Calculated properties

Q: What does rev-vdW-DF2 give for a two-dimensional structure of Sb2SeTe2 (R3m, rhombohedral) (3 layers)?
A: The cleaving energy is 0.44 J/m^2.

Q: What does DFT (r2SCAN) give for Be3Ru (Fm-3m, cubic)?
A: The enthalpy of formation is -0.22 eV per atom.

Task: estimate the B3LYP result for GaIn2Cu3O6 (C2/m, monoclinic) (remark: doubtful: it includes the strain energy of another functional's geometry).
Answer: ΔE_mix vs. R-3m CuGaO2 and R-3m CuInO2 16.18 meV per atom

Q: What does DFT-PBEsol give for Pt2AcBaSb2 (P-3m1, trigonal)?
A: The enthalpy of formation is -1.06 eV per atom.

Task: estimate the BEEF-vdW result for SmCu4Al8 (I4/mmm).
Answer: mass density 5.08 g/cm^3 and electronic DOS g(EF) 0.26 per eV per atom

Task: estimate the HSE06@PBE result for LiF (Fm-3m).
Answer: theoretical band gap 11.42 eV
As measured, LiF (Fm-3m) has a band gap of 13.6 eV (direct).

Q: What does DFT (r2SCAN) give for RbScW2O8 (rubidium scandium double tungstate) (P-3m1, trigonal)?
A: The cell volume per atom is 18.5 A^3/atom.

Q: What does DFT (r2SCAN) give for NiZnO2 (I4_1/amd, tetragonal)?
A: The net spin moment is 0.00 Bohr magnetons per atom.

Task: estimate the r2SCAN+U result for MoTaTiO6 (P-31m, trigonal).
Answer: mass density 6.99 g/cm^3

Q: What does r2SCAN, static, by perturbation theory give for γ-tellurium(IV) oxide?
A: The powder-averaged static SHG coefficient is 0.57 pm/V and the maximum co-polarised NLO coefficient d in the static limit is 0.78 pm/V.

Task: estimate the PBE+D3(BJ) result for a two-dimensional structure of Nb2O5 (diniobium pentoxide) (P2_1/m, monoclinic) (1 layer).
Answer: cleaving energy 0.53 J/m^2

Q: What does revPBE+D3(BJ) give for c-boron nitride?
A: The cell volume per atom is 5.8 A^3/atom.
Experimentally, it has a volume of 5.91 Å³/atom (diffraction).

Q: What does r2SCAN+rVV10 give for Cs6O2Te (P31m)?
A: The frequency of the lowest-lying optical mode is 4 cm^-1, the highest Γ-point phonon frequency including LO–TO splitting is 348 cm^-1 and the combined spectral width of the hyperbolic regions is 150 cm^-1.

Task: estimate the DFT-PBE result for MnNi2Pt (P4/mmm).
Answer: cell volume per atom 12.7 A^3/atom

Task: estimate the DFT (r2SCAN) result for Pt2AgO5 (C2/c, monoclinic).
Answer: mass density 9.95 g/cm^3, crystal binding energy relative to isolated atoms 3.89 eV per atom and electronic DOS g(EF) 0.15 per eV per atom

Q: What does DFT (r2SCAN) give for rock-salt HfC (Fm-3m)?
A: The electronic DOS in a window of about ±0.2 eV centered on the Fermi energy is 0.121 states/eV per atom, the intraband plasma frequency ωp (isotropic average) is 3.673 eV and the (ρλ)_avg over directions is 27.93 10⁻¹⁶ Ω m².

Task: estimate the hybrid DFT (HSE06) result for N2O3 (nitrogen(III) oxide) (P2_1/m, monoclinic).
Answer: theoretical min. direct gap 2.26 eV

Task: estimate the DFT (r2SCAN) result for Au4LaNaO8 (I-4, tetragonal).
Answer: cell volume per atom 13.6 A^3/atom

Q: What does DFT-PBEsol give for CaCdF4 (Cmmm, orthorhombic)?
A: The static dielectric constant is 7.1.

Q: What does DFT-PBEsol give for cuprite-type disilver oxide?
A: The second-order elastic constant C11 is 89.38 GPa, the second-order elastic constant C12 is 87.22 GPa and the second-order elastic constant C44 is -2.10 GPa.

Q: What does DFT (LDA) give for a two-dimensional structure of NbO2 (niobium(IV) oxide) (P6_3/mmc, hexagonal) (2 layers)?
A: The cleaving energy is 0.12 J/m^2.

Task: estimate the DFT-PBE result for SnPtGd (P-62m, hexagonal).
Answer: mass density 11.63 g/cm^3, crystal binding energy relative to isolated atoms 5.21 eV per atom and electronic DOS g(EF) 0.35 per eV per atom

Task: estimate the DFT (r2SCAN) result for Na4B2O5 (C2/c, monoclinic).
Answer: static dielectric constant 6.1

Q: What does VASP (PBEsol) give for CuGaSe2:Zn ([Zn] = 10^20.7 cm⁻³, growth temperature 950 °C, anion share 1, Cu share 1)?
A: The log10 hole carrier concentration (cm-3) is 21.07, the acceptor transition level relative to the VBM is 0.0408 eV, the compensating charge density (log10 of the value in cm⁻³) is 20.16 and the thermodynamic supersaturation is -0.307 eV.

Q: What does DFT (r2SCAN) give for AlZr2 (I4/mmm, tetragonal) (remark: the magnetic order is undecided)?
A: The maximum local magnetic moment is 0.22 Bohr magnetons, the saturation magnetisation μ_0M_s is 0.08 T, the abs((N_↑ − N_↓)/(N_↑ + N_↓)) at EF is 34 % and the min(E_non-FM) − EFM is 3 meV per magnetic atom.

Task: estimate the hybrid DFT (HSE06) result for SnP2S6 (R3, rhombohedral).
Answer: theoretical min. direct gap 2.36 eV

Task: estimate the DFT-PBE result for Nb2TaHfN4 (P-6m2, hexagonal) (P-6m2 order with 20% unlike pairs).
Answer: enthalpy of formation -1.21 eV per atom

Task: estimate the DFT-PBEsol result for TiVSi4 (F222, orthorhombic).
Answer: compression modulus 169 GPa

Q: What does r2SCAN+U give for Fe4O5 (Cmcm, orthorhombic)?
A: The saturation magnetisation μ_0M_s is 0.26 T.

Task: estimate the B3LYP result for WZnN2 (P-6m2, hexagonal).
Answer: theoretical band gap 0.00 eV

Task: estimate the PBEsol on HSE06 bands with spin–orbit coupling result for HfSnO4 (Cmmm, orthorhombic).
Answer: orientation-averaged electron mobility at 300 K 172.4 cm² V⁻¹ s⁻¹

Task: estimate the DFT (LDA) result for vacancy-ordered double perovskite cesium chlorostannate (+0.5% biaxial strain in the (001) plane) (remark: doubtful).
Answer: hole eff. mass (directional harmonic avg.) 1.771 m₀